Simulation summary

Crystal  Symmetry  Case  Theory  Remark  Result  measured
orthorhombic MgBeSe2  No. 26  -  GGA-PBEsol  -  isotropic average of the lattice thermal conductivity tensor at 300 K 15.89 W m⁻¹ K⁻¹; isotopically pure lattice thermal conductivity κ_pure at 300 K, averaged over x, y and z 17.26 W m⁻¹ K⁻¹  -
wurtzite cadmium selenide  -  uniaxial strain ε = +1.5% along [11-20]  PET-MAD-S 1.6 (machine-learned potential)  doubtful  isotropic average of the lattice thermal conductivity tensor at 300 K 7.420 W m⁻¹ K⁻¹; κL perpendicular to c at 300 K 7.118 W m⁻¹ K⁻¹; lattice thermal conductivity in the c direction at 300 K 8.023 W m⁻¹ K⁻¹; isotopically pure lattice thermal conductivity κ_pure at 300 K, averaged over x, y and z 7.581 W m⁻¹ K⁻¹  unstrained CdSe (P63mc): thermal conductivity = 9 W/(m K) (295 K); unstrained CdSe (hexagonal, P63mc): thermal conductivity = 6.9 W/(m K) (single crystal, along c); unstrained CdSe (hexagonal, point group 6mm, P63mc): thermal conductivity = 6.2 W/(m K) (single crystal, in the basal plane, 293 K)
GeSiC2  R3m  at 10 GPa  PET-OMAD-S+D3(BJ) (machine-learned potential)  -  isotropic average of the lattice thermal conductivity tensor at 300 K 228.6 W m⁻¹ K⁻¹; κL perpendicular to c at 300 K 261.3 W m⁻¹ K⁻¹; lattice thermal conductivity in the c direction at 300 K 163.1 W m⁻¹ K⁻¹; isotopically pure lattice thermal conductivity κ_pure at 300 K, averaged over x, y and z 317.1 W m⁻¹ K⁻¹  -